At the r2SCAN meta-GGA level, Sn<sub>2</sub>In [Fmmm] shows a cell volume per atom of 27.0 Å³/atom. At the r2SCAN+rVV10 level, RbGeClF2 [P21/m] shows a cell volume per atom of 22.7 Å³/atom. At the r2SCAN meta-GGA level, LaInGe [P3m1] shows a cell volume per atom of 27.3 Å³/atom. According to HSE06 hybrid DFT, PtGdLiGe<sub>2</sub> [I-4m2] has a cell volume per atom of 17.9 Å³/atom. At the r2SCAN+U+rVV10 level, Co<sub>2</sub>NaK<sub>3</sub>Cl<sub>8</sub> [P-3m1] shows a cell volume per atom of 27.4 Å³/atom. According to r2SCAN+D3(BJ), USOCl2 [R3m] has a cell volume per atom of 24.2 Å³/atom. At the DFT-LDA level, AlYO<sub>2</sub>S [P4mm] (-1.2% biaxial strain in the (001) plane) shows a cell volume per atom of 13.8 Å³/atom. At the SCAN+rVV10 level, Al<sub>2</sub>W<sub>3</sub>Ta<sub>2</sub> [R-3m] shows a cell volume per atom of 15.9 Å³/atom. At the r2SCAN+U level, rhombohedral NiCaLi2F6 [No. 146] shows a cell volume per atom of 11.1 Å³/atom. At the r2SCAN meta-GGA level, LiCN [Pnma] shows a cell volume per atom of 17.5 Å³/atom. As measured, it has a volume of 17.69 Å³/atom (diffraction). At the MACE-MPA-0 (machine-learned potential) level, Ca<sub>2</sub>LiNaCl<sub>6</sub> [R3] (1 + 1 superlattice) shows a cell volume per atom of 25.6 Å³/atom. At the r2SCAN+rVV10 level, MnCr7 [I4/mmm] (remark: doubtful) shows a cell volume per atom of 12.9 Å³/atom. At the rSCAN level, chalcopyrite LiInTe2 [I-42d] shows a cell volume per atom of 33.4 Å³/atom. According to DFT (PBEsol), ordered Hf<sub>0.75</sub>Zr<sub>0.25</sub>O<sub>2</sub> [C2/m] has a cell volume per atom of 12.5 Å³/atom. According to r2SCAN meta-GGA, BeGeN2 [Pna21] has a cell volume per atom of 9.2 Å³/atom. At the r2SCAN+rVV10 level, CaKAsCl<sub>6</sub> [P312] shows a cell volume per atom of 29.1 Å³/atom. At the r2SCAN+D3(BJ)-ATM level, SnKScS<sub>4</sub> [Imma] shows a cell volume per atom of 25.6 Å³/atom. At the HSE06 hybrid DFT level, Cu<sub>3</sub>AsS<sub>4</sub> [P-43m] (+2.4% biaxial strain in the (001) plane) shows a cell volume per atom of 18.8 Å³/atom. In experiments on unstrained Cu3AsS4 (Pmn21), the volume is 18.37 Å³/atom (diffraction). At the r2SCAN meta-GGA level, Ce<sub>2</sub>CN<sub>3</sub>Cl [Cmmm] shows a cell volume per atom of 17.5 Å³/atom. In the lab, Ce2CN3Cl (Cmmm) shows a volume of 17.88 Å³/atom (293 K, diffraction). At the BEEF-vdW level, HgO<sub>2</sub> [Pa-3] (at 15 GPa) shows a cell volume per atom of 13.0 Å³/atom. When HgO2 (Pbca) at ambient pressure is measured, the volume is 14.62 Å³/atom (diffraction). According to r2SCAN meta-GGA, ZnZr<sub>3</sub>S [Cmcm] has a cell volume per atom of 19.7 Å³/atom. According to DFT (PBEsol), HfCr2C2 [R-3m] has a cell volume per atom of 10.7 Å³/atom. At the r2SCAN+rVV10 level, CuC<sub>8</sub>H<sub>16</sub>S<sub>4</sub>I [I4] shows a cell volume per atom of 10.6 Å³/atom. Measurements on it find a volume of 11.01 Å³/atom (150 K, diffraction). According to r2SCAN meta-GGA, Rh<sub>3</sub>MnNb<sub>2</sub> [Cmmm] has a cell volume per atom of 15.0 Å³/atom.